With DFT-PBEsol, we obtain for Nb₂VCN₂ in I4mm, no. 107 an electronic density of states near the Fermi level (within about 0.2 eV) of 0.705 states/eV per atom, a VRH shear modulus G of 162.4 GPa, an E_Hill of 416.4 GPa, an elastic tensor component C11 of 545.5 GPa, an elastic tensor component C12 of 273.7 GPa and an elastic tensor component C13 of 134.9 GPa.
With hybrid DFT (HSE06), we obtain for NaBaH₃ in Pm-3m, no. 221 a theoretical smallest direct gap of 3.71 eV.
Calculations on BiTaN₂S in P-6m2, no. 187 with LAK yield an electronic density of states near the Fermi level (within about 0.4 eV) of 0.109 states/eV per atom.
Calculations on NaTlSe₂ in R-3m, no. 166 with DFT (LDA) yield a cell volume per atom of 24.1 Å³ per atom.
Calculations on HfZrTiN₃ in P3m1, no. 156 with revPBE (remark: doubtful: the k-mesh, or the interpolation on it, may be too coarse) yield an electronic density of states near the Fermi level (within about 0.2 eV) of 0.342 states/eV per atom.
Calculations on Cs₂NaEuBr₆ in Fm-3m, no. 225 with the free ion's multiplets yield a free-ion μ_eff of the f ion at 300 K of 3.1 μ_B.
With DFT (r2SCAN), we obtain for LiWN2 in R3m a ΔH_f of -0.67 eV/atom.
Calculations on MnIrSi in P-62m, no. 189 with DFT (r2SCAN) yield a net magnetization of 1.32 μ_B/atom.
Calculations on ThZn2 in P6/mmm with DFT-PBE yield a volumetric mass density of 9.29 g/cm3, an E_hull (compound itself excluded from the hull) of 8 meV/atom, an E_coh per atom of 3.11 eV/atom and a total DOS at the Fermi energy of 1.04 per eV per atom.
With hybrid DFT (HSE06), we obtain for Na₂SiS₃ in Cmc2₁, no. 36 a theoretical band gap of 4.19 eV.
With DFT (r2SCAN), we obtain for MnFe₂B₃ in P2₁/c, no. 14 a largest site-resolved magnetic moment of 2.27 μ_B, a μ_0M_s of 1.50 T, a magnitude of the spin polarisation of the Fermi-level density of states of 19 % and a lowest energy among non-FM spin configurations, referenced to FM of 39 meV per magnetic atom.
With GFN1-xTB (tight binding), we obtain for γ-CuBr in F-43m a m_e* of 0.32 mₑ. In experiments on it, the electron mass is 0.25 m_e (cubic (Td), single crystal).
With r2SCAN0, we obtain for Al2InN3 in P-3m1 a theoretical minimum direct band gap of 5.427 eV.
With HSEsol, we obtain for ordered Ga₀.₅Al₀.₅P₀.₅Sb₀.₅ in Pmm2, no. 25 (remark: doubtful: the step to a band edge, which was taken from another method's bands, may not hold here) a theoretical minimum direct band gap of 1.018 eV.
Calculations on Na₂BrO(ClO₂) in Pm, no. 6 with DFT (r2SCAN) yield a volumetric mass density of 2.66 g/cm3, an E_hull (compound itself excluded from the hull) of 381 meV/atom and an E_coh per atom of 2.65 eV/atom.
Calculations on HfTi₂Se₂S₄ in Cm, no. 8 with r2SCAN+D4 yield a net magnetization of 0.00 μ_B/atom.
Calculations on ScZrPt₂ in Fm-3m, no. 225 with DFT-PBE yield a net magnetization of 0.00 μ_B/atom.
With DFT-PBE, we obtain for Ta3Pt in Pm-3n a ΔH_f of -0.42 eV/atom.
With DFT (r2SCAN), we obtain for TlPb2Ta3O10 in P4/mmm a cell volume per atom of 14.8 Å³ per atom.
With PET-OMAD-S (machine-learned potential), we obtain for CSi₂ in P3m1, no. 156 a cell volume per atom of 12.8 Å³ per atom.
With r2SCAN+rVV10, we obtain for RbCl5 in P63/mmc (remark: without LO-TO splitting) a highest phonon wavenumber at q = 0 (without LO–TO splitting) of 474 cm^-1.
Calculations on CsAgTe₂ in P4/nmm, no. 129 with r2SCAN+rVV10 yield a cell volume per atom of 35.4 Å³ per atom.
Calculations on Hg₃Te₂Cl₂ in I2₁3, no. 199 with hybrid DFT (HSE06) yield a theoretical smallest direct gap of 2.90 eV. Measurements on Hg3Te2Cl2 (I213) find a smallest direct gap of 2.82 eV (295 K, absorption edge).
With PBEsol+DMFT at 600 K, we obtain for cubic MgTi₂O₄ (double counting: following, kelvin: 600) a magnetic-ion contribution to the states at the poorer edge of the DMFT gap (0 if there is no gap or a wide band sets it) of 0.0 %.
Calculations on a 2D slab of ZrSnS₂Se₂ in Pm, no. 6 (3-layer) with PET-OMat-S+D3(BJ) (machine-learned potential) yield a cleaving energy of 0.39 J m⁻².
Calculations on ordered AlSb₀.₂₅As₀.₇₅ in P-43m, no. 215 with DFT-PBEsol yield a m_e* of 0.15 mₑ.
With r2SCAN+rVV10, we obtain for RbAsSe₂ in P2₁/c, no. 14 a net magnetization of 0.00 μ_B/atom.
With DFT (LDA), we obtain for Ir6Sn5B2 in P-62m a net magnetization of 0.00 μ_B/atom.
With r2SCAN+rVV10, we obtain for CaMg2Bi2 in P-3m1 a cell volume per atom of 29.7 Å³ per atom. When CaMg2Bi2 (P-3m1) is measured, the volume is 29.76 Å³/atom (diffraction).
With DFT (r2SCAN), we obtain for TlCu₅Se₃ in P2₁/m, no. 11 a volumetric mass density of 7.31 g/cm3 and an E_coh per atom of 3.45 eV/atom.
Calculations on Ta₄NbVN₆ in P-6, no. 174 (1/1 superlattice) with DFT-PBE yield an electronic density of states near the Fermi level (within about 0.4 eV) of 0.159 states/eV per atom.
Calculations on ZrNi₂Al₅ in I4/mmm, no. 139 (wavelength: 633, thickness: 10) with r2SCAN, for the best-conducting or the mean polarisation (remark: above a zero of ε1 at 1.00 eV that is too damped to count) yield a lowest plasmon excitation energy (polarization-averaged or polarized along the best-conducting direction) of 17.30 eV.